Simulation summary

MgPt₅ (space group Cmmm), +0.75% axial strain in the [100] direction by r²SCAN → calculated band gap 0.00 eV
Fe₂Ni₅Rh₄ (space group C2/m) by HSE → calculated band gap 0.00 eV
In₅P₃As₂ (space group Imm2) by HSE → calculated band gap 0.96 eV; vs expt.: In5P3As2 (alloy, F-43m): band gap 0.93 eV (film, 4 K, photoluminescence)
Ag₄Cd₂SiGeSe₄Te₄ (space group C2) by HSE → calculated band gap 1.24 eV